Task: estimate the r2SCAN+rVV10 result for Sr3Au (Cmcm).
Answer: occupation n_5d per Au atom 9.9 and occupied Au 5d band centre relative to EF -4.74 eV

Q: What does r²SCAN give for Y2MgAu3Ga4 (P-4m2)?
A: The ħω_p (intraband, unscreened) is 5.06 eV, the lowest principal unscreened plasma frequency is 4.21 eV, the lowest plasmon frequency is 13.35 eV, the plasmonic quality factor −ε1/ε2 at 633 nm is 0.07, the αs (opaque sample) is 39 % and the fraction of daylight transmitted by a 10-nm-thick film is 29 %.

Q: What does r2SCAN+rVV10 with HSE06 band edges give for I4/mmm Ba2HfS4(110) on P42/mnm GeO2(110)?
A: The valence band offset ΔEv (positive if lower in GeO2) is 1.72 eV and the conduction band offset ΔEc (positive if lower in GeO2) is -0.405 eV.

Q: What does PBEsol ΔSCF, scaled to measurement give for LiYSiO4 (Pnma)?
A: The estimated position of the lowest-energy 4f–5d absorption of trivalent cerium is 3.57 eV.

Task: estimate the r2SCAN+SOC result for electrons in Ba2PCl (R-3m).
Answer: thermopower at room temperature for a doping level of 1e+18 cm⁻³ -510 μV/K, thermopower at room temperature for a doping level of 1e+19 cm⁻³ -314 μV/K, thermopower at room temperature for a doping level of 1e+20 cm⁻³ -136 μV/K and thermopower at room temperature for a doping level of 1e+21 cm⁻³ -35 μV/K

Q: What does PET-OMAD-S (machine-learned potential) give for Ti3Ta2NbMo3Al3 (Cmm2)?
A: The Hill shear modulus is 71.93 GPa, the VRH Young's modulus is 187.2 GPa, the maximum phonon frequency at Γ (simulation cell) is 322.4 cm⁻¹, the energy of mixing ΔE_mix (reference states: TiNbMoAl and TiTaMoAl, both in space group P4mm) is 0.326 meV per atom, the Poisson's ratio (Voigt–Reuss–Hill average) is 0.301 and the polycrystalline P-wave velocity is 5.509 km s⁻¹.

Task: estimate the r²SCAN result for ScNiPdSi3 (I4/mmm).
Answer: shear modulus μ 81.6 GPa, Young's modulus E 207 GPa, ν 0.27, theoretical density 5.45 g cm⁻³, bulk modulus under hydrostatic loading 147 GPa and A^U 0.10

Task: estimate the r2SCAN+U result for TaVMoO6 (P-31c).
Answer: theoretical density 7.06 g cm⁻³